## CsNaZnCl4 [P21/m]
r2SCAN+rVV10 results
ΔH_f: -1.93 eV/atom

## Mg5PtAu6 [Immm]
DFT (r2SCAN) results
intensity reflection coefficient at 450 nm: 71 %
intensity reflection coefficient at 550 nm: 72 %
intensity reflection coefficient at 633 nm: 73 %
intensity reflection coefficient at 650 nm: 74 %

## Ni2O(SO4) [I41/amd]
r2SCAN+U results
compression modulus: 142 GPa

## Tm2Fe3Si5 [P4/mnc]
DFT (r2SCAN) results
Tm 5d PDOS at E_F (states/eV/Tm atom): 0.25
Fe 3d PDOS at E_F (states/eV/Fe atom): 0.58
Si 3p PDOS at E_F (states/eV/Si atom): 0.10

## Rb6AgF12 [R-3]
DFT (r2SCAN) results
ΔH_f: -2.14 eV/atom

## Tl2AlF5 [Cmcm], Hg substitutional on Tl (Hg_Tl), substitution level 1/8
hybrid DFT (HSE06) results
computed width of the largest electronic gap close to E_F: 2.241 eV
computed HOMO-LUMO energy gap ΔE_HL: 1.597 eV
net magnetic moment of the simulation cell (spin only): 1 Bohr magnetons
largest single-site spin moment (m_max): 0.428 Bohr magnetons

## Pr2Pt3Si5 [Ibam]
DFT (r2SCAN) results
elastic modulus c44: 84.6 GPa
elastic modulus c55: 65.8 GPa
elastic modulus c66: 91.4 GPa

## Ga8As7N [F-43m]
DFT (r2SCAN) results
remark: may be too low, without LO-TO splitting
phonon cutoff frequency: 433 1/cm

## CaSc2Zr3N6 [P-1], Bi substitutional on Zr (Bi_Zr) (site 2 of 2), substitution level 1/9
DFT (PBEsol) results
substitution energy E_sub: 6.56 eV

## Mg5Rh2AgBi2 [P4/mbm]
DFT (r2SCAN) results
density of states at the Fermi energy including spin-orbit interaction: 0.37 per eV per atom

## Ti3Bi [C2], neutral Ti vacancy defect (Vac_Ti) (8-fold site), 32-atom supercell
DFT (r2SCAN) results
density of states within about 0.4 eV of the Fermi energy: 1.018 states/eV per atom

## C6H4Cl3CsN2O3 [P21/m]
r2SCAN+rVV10 results
hole eff. mass (b direction): 1.5 m0
hole effective mass along a: 2.5 m0

## Mo3Co2Cu3 [R32]
SCAN results
remark: doubtful: a missing or small moment may come from starting with too little spin, or none
density of states within about 0.2 eV of the Fermi energy: 0.948 states/eV per atom

## SrSc34O3N32 (001) [I4/m]
DFT (r2SCAN) results
surface energy σ: 1.02 J/m^2

## C16H26FeSe2Si2 [P-1]
r2SCAN+rVV10 results
cell volume per atom: 10.1 A^3/atom
observed: volume = 10.76 Å³/atom (200 K, diffraction)

## YV6Sn6 (10-11) [P6/mmm], terminated by 2 Sn over 3 V
DFT (r2SCAN) results
isotropic part of the surface stress tensor (positive for tension): 1.4 N/m

## Cu2CdGeTe2Se2 [Fmm2], Sb substitutional on Ge (Sb_Ge), under the most favorable growth conditions for the defect
r2SCAN+rVV10 with HSE06 band edges results
formation energy (charge +1, Fermi level at VBM): 0.68 eV
formation energy (charge 0, Fermi level at VBM): 1.13 eV
formation energy (charge -1, Fermi level at VBM): 1.82 eV

## Hf3Be4C5 [R-3m]
DFT (r2SCAN) results
magnetization M: 0.00 μB/atom

## NaCdF3 [R3c]
hybrid DFT (HSE06) results
computed bandgap energy: 5.59 eV

## Ti3Sn [Pm-3m]
r2SCAN+rVV10 results
D_calc: 5.97 g/cm³
energy above the convex hull of competing phases: 41 meV/atom
cohesive energy of the solid: 4.88 eV/atom
electronic DOS g(E_F): 0.85 per eV per atom
observed: Ti3Sn (P63/mmc): density = 6 g/cm³

## YPS4 [P21/c]
r2SCAN+rVV10 results
exfoliation energy: 14.4 meV/Å²
E_exf: 49 meV/atom
monolayer ionization energy: 6.84 eV
depth of the monolayer conduction band minimum below the vacuum level: 4.16 eV
layer thickness between outermost atomic planes: 5.24 angstrom

## BaCa2Ag2 [P21/m]
DFT (r2SCAN) results
interband contribution to ε_2 at 3 eV: 4.4
interband contribution to ε_2 at 5 eV: 2.6

## MgSc2S4 thiospinel, temperature: 300
hybrid DFT (HSE06) results
lattice thermal conductivity along the most conductive direction at room temperature from the Boltzmann transport equation with HSE06: 10.74 W m⁻¹ K⁻¹
isotropic average of κ_l at room temperature in the absence of isotopic disorder (HSE06 Boltzmann transport calculation): 10.83 W m⁻¹ K⁻¹
fraction of the scattering of heat-carrying phonons arising from four-phonon (4ph) processes in an HSE06 Boltzmann transport calculation at room temperature: 6.0 %
phonon MFP at 50% of cumulative κ_L at room temperature from the HSE06 Boltzmann transport equation: 119.3 nm
lattice thermal conductivity along the a axis at room temperature from the Boltzmann transport equation with HSE06: 10.74 W m⁻¹ K⁻¹
lattice thermal conductivity κ_b at room temperature from HSE06 BTE calculations: 10.74 W m⁻¹ K⁻¹

## wurtzite AlN [P63mc], defect pair of an Y substitutional on Al and an Y substitutional on Al (Y_Al–Y_Al)
hybrid DFT (HSE06) results
remark: shallow levels aren't counted
highest charge state in which the defect is stable: 1 e
lowest stable net charge: -1 e

## Cu3VTe2Se2 [Cmm2]
DFT (r2SCAN) results
position of the strongest Raman peak: 198 1/cm
area percentage of the strongest Raman peak: 43
scattering efficiency of the strongest Raman line: 8900 ×10⁻⁹ per cm per sr
spectrally integrated Raman efficiency (all bands): 21000 ×10⁻⁹ per cm per sr
Tr(ε_∞)/3: 9.00

## rhombohedral Ti2O3(01-12)/cubic GaP(110) interface
r2SCAN+rVV10 with HSE06 band edges results
remark: this method failed a lab check: a barrier's change between two metals on one substrate
n-type Schottky barrier height: 1.39 eV
p-type Schottky barrier height: 0.82 eV

## BaZn3Ga2 [C2/m]
DFT (r2SCAN) results
CIELAB lightness L*: 83
a*: 2
yellowness (b*): -4
CIELAB chroma: 4

## Ac2FeNpO8 [P-1]
r2SCAN+U results
electron band mass: 28.00 m0

## Mo5As2P4 [P-6m2]
DFT (r2SCAN) results
D_calc: 7.34 g/cm³
energy above the convex hull of competing phases: 33 meV/atom
cohesive energy of the solid: 4.87 eV/atom
electronic DOS g(E_F): 0.37 per eV per atom

## Ti3TlC [Pm-3m]
DFT (r2SCAN) results
computed bandgap energy: 0.00 eV

## La3BO3N2 [Pnma], holes
r2SCAN + SOC results
peak relaxation-time-normalized power factor at room temperature: 4.7 ×10¹⁰ W/(m K² s)
peak relaxation-time-normalized power factor at 600 K: 9.6 ×10¹⁰ W/(m K² s)
peak relaxation-time-normalized power factor at 900 K: 12 ×10¹⁰ W/(m K² s)

## chalcopyrite BeGeAs2, As interstitial (As_i)
r2SCAN with HSE06 band edges results
number of unpaired electrons (q = +1): 0.00
number of unpaired electrons (q = 0): 1
number of unpaired electrons (q = -1): 0.00